Calculations on Hf₂SnS₂Se₄ (P3m1, No. 156) with r2SCANh yield a calculated lowest direct bandgap of 2.236 eV.

Calculations on GaB₄As₅ (Cm, No. 8) with HSE06 hybrid DFT yield a calculated lowest direct bandgap of 1.507 eV.

Calculations on gallium(II) oxide (Immm, No. 71) (at p = 8 GPa) with r2SCAN meta-GGA yield a calculated lowest direct bandgap of 2.907 eV.

Calculations on SrSeO3 (P21/m) with r2SCAN+D3(BJ) yield a calculated lowest direct bandgap of 4.166 eV.

Calculations on Cs2LiAgThO4 (Cm) with HSE06 hybrid DFT yield a calculated lowest direct bandgap of 4.131 eV.

Calculations on Hg₃Zn₂Te₅ (I4̄m2, No. 119) (-1.2% uniaxial deformation along [001]) with HSE06 hybrid DFT yield a calculated lowest direct bandgap of 0.687 eV, an E_strain of 0.459 meV atom⁻¹ and a σ (uniaxial, tension positive) of -0.370 GPa.

Calculations on BaSr₂CaTe₄ (P2/m, No. 10) with r2SCAN meta-GGA yield a calculated lowest direct bandgap of 2.035 eV.

Calculations on copper germanium selenide (Cmc2₁, No. 36) ((010) in-plane biaxial strain of -1.5%) with N12-SX yield a calculated lowest direct bandgap of 0.952 eV. When unstrained Cu2GeSe3 (Imm2) is measured, the band gap is 0.78 eV.

With GGA-PBEsol, we obtain for magnesium aluminium oxide (Cmcm, No. 63) (+1.5% uniaxial deformation along [100]) a calculated lowest direct bandgap of 5.029 eV.

With SCAN, we obtain for SrCO3 (R3m) (-0.75% uniaxial strain along [0001]) a calculated lowest direct bandgap of 5.339 eV.

With HSE06 hybrid DFT, we obtain for MgPb₃Sn₂Se₆ (P3m1, No. 156) ([112̄0], [11̄00] shear strain component = +5.4%) (remark: doubtful: the cells may differ in a second way, such as a distortion that only some of them made, so their differences needn't come from the stated change) a calculated lowest direct bandgap of 0.447 eV.

Calculations on BaBi₂S₄ (R3̄m, No. 166) with rVV10 yield a calculated lowest direct bandgap of 0.767 eV.

Calculations on Ga₂AlP₃ (P3m1, No. 156) (at the lattice parameters of Ga₂AlAs₃) with HSE06 hybrid DFT yield a calculated lowest direct bandgap of 1.848 eV.

Calculations on NaAg₃ZrSe₄ (P4̄3m, No. 215) with HSE06 hybrid DFT yield a calculated lowest direct bandgap of 2.664 eV.

With HSE06 hybrid DFT, we obtain for Al₄SiO₈ (C2/m, No. 12) a calculated lowest direct bandgap of 6.719 eV. Measurements on Al4SiO8 (mullite, Pbam) find a band gap of 7.7 eV (single crystal, electron energy loss).

With r2SCAN meta-GGA, we obtain for Ag5BrI4 (I4/mmm) (+2% biaxial strain in the (110) plane) a calculated lowest direct bandgap of 2.659 eV.

Calculations on In3Ga2P4As (Imm2) (-1.5% biaxial strain in the (001) plane) with HSE06 hybrid DFT yield a calculated lowest direct bandgap of 1.393 eV, an E_strain of 3.831 meV atom⁻¹ and a half-trace of the in-plane stress tensor (compression negative) of -1.733 GPa.

With r2SCAN meta-GGA, we obtain for LiTaOsSi (F4̄3m, No. 216) a calculated lowest direct bandgap of 1.995 eV.

With r2SCAN meta-GGA, we obtain for lithium chloride(110) surface (F4̄3m, No. 216) (thickness t = 3.8 Å) a calculated lowest direct bandgap of 6.817 eV. Measurements on bulk LiCl (NaCl structure, Fm-3m) find a band gap of 9.5 eV (approximate value).

With revPBE0, we obtain for In₂Al₄As₃P₃ (P3m1, No. 156) ((0001) in-plane biaxial strain of +1.5%) a calculated lowest direct bandgap of 2.581 eV.

With DFT-LDA, we obtain for BaRhO6I (P312) a calculated lowest direct bandgap of 1.803 eV.

Calculations on SnS (P63mc) (on the lattice of SnSe) with HSE06 hybrid DFT yield a calculated lowest direct bandgap of 1.027 eV. Experimentally, unstrained SnS (orthorhombic puckered-layer (Pmcn), Pnma) has a smallest direct gap of 1.28 eV (300 K, polarized reflection/transmission).

Calculations on PbLaAlS4 (P21/m) with M11 yield a calculated lowest direct bandgap of 7.928 eV.

With optPBE-vdW, we obtain for Ge₂Nb₂O₇ (C2/m, No. 12) a calculated lowest direct bandgap of 2.186 eV.

With r2SCAN meta-GGA, we obtain for BeZn₄Se₃Te₂ (Imm2, No. 44) (-0.5% uniaxial deformation along [010]) a calculated lowest direct bandgap of 1.774 eV.

With HSE06 hybrid DFT, we obtain for In₃GaN₄ (P4̄3m, No. 215) a calculated lowest direct bandgap of 0.968 eV.

Calculations on aluminium monoxycarbide (R3̄m, No. 166) (+3% (112̄0) biaxial strain, out-of-plane dimension fixed) with HSE06 hybrid DFT yield a calculated lowest direct bandgap of 1.382 eV, an E_strain of 25.54 meV atom⁻¹ and a half-trace of the in-plane stress tensor (compression negative) of 12.79 GPa.

With GGA-PBEsol, we obtain for Lu₂ZnTiO₆ (R3̄, No. 148) (at the lattice parameters of La₂ZnTiO₆) a calculated lowest direct bandgap of 3.128 eV.

Calculations on cubic calcium metagermanate perovskite with r2SCAN50 yield a calculated lowest direct bandgap of 8.245 eV.

With r2SCAN meta-GGA, we obtain for C3H6CrN2O6 (P21/m) a calculated lowest direct bandgap of 1.580 eV.

With HSE12, we obtain for Cd₂HgSeTe₂ (P3m1, No. 156) a calculated lowest direct bandgap of 0.951 eV.

With r2SCAN meta-GGA, we obtain for Li₂Ba₂ZrS₅(010) surface (C2/m, No. 12) (thickness t = 4.0 Å) a calculated lowest direct bandgap of 2.893 eV.